First-principles data

r2SCAN+rVV10 predicts that ZnCoTiSb2 (space group Pm) has a volume of 19.8 Å³/atom.
r²SCAN gives cadmium aluminate (CdAl2O4) (space group P21/m) a volume of 10.2 Å³/atom.
PBEsol+D3 predicts that chalcopyrite zinc silicon arsenide (under 2 GPa) has a volume of 20.4 Å³/atom.
r²SCAN predicts that L12 TiPt3 (space group Pm-3m) (-2% uniaxial strain along [110]) has a volume of 15.0 Å³/atom. Experimentally, unstrained TiPt3 (Pm-3m) has a volume of 14.80 Å³/atom (diffraction).
rSCAN gives Zn2PdHf (space group F-43m) a volume of 15.7 Å³/atom.
PET-OMAD-S (machine-learned potential) predicts that Cd3ZnSeTe3 (space group R3m) has a volume of 31.1 Å³/atom.
r2SCAN+rVV10 gives C28H26N4O8 (space group P-1) a volume of 8.8 Å³/atom.
HSE gives GaCaSiN (space group P4/nmm) a volume of 17.0 Å³/atom.
r²SCAN predicts that InNb4Ta3 (space group P4/mmm) has a volume of 18.4 Å³/atom.
r²SCAN gives CoPt2NiAl4 (space group Cmmm) a volume of 12.9 Å³/atom.
r²SCAN predicts that SnGe6Se5Te2 (space group Imm2) has a volume of 25.5 Å³/atom.
r²SCAN gives ScMnN2 (space group C2/m) a volume of 10.3 Å³/atom.
r2SCAN+rVV10 predicts that Pb3Cu2I8 (space group C2/m) has a volume of 38.2 Å³/atom.
r²SCAN predicts that Ti3Ge (space group P42/n) (non-spin-polarized) has a volume of 16.7 Å³/atom.
GGA-PBEsol gives OsU2C2 (space group I4/mmm) (+1.2% equibiaxial strain in (001)) a volume of 14.6 Å³/atom.
vdW-DF2 gives Ti2Ge (space group P4/nmm) a volume of 17.4 Å³/atom.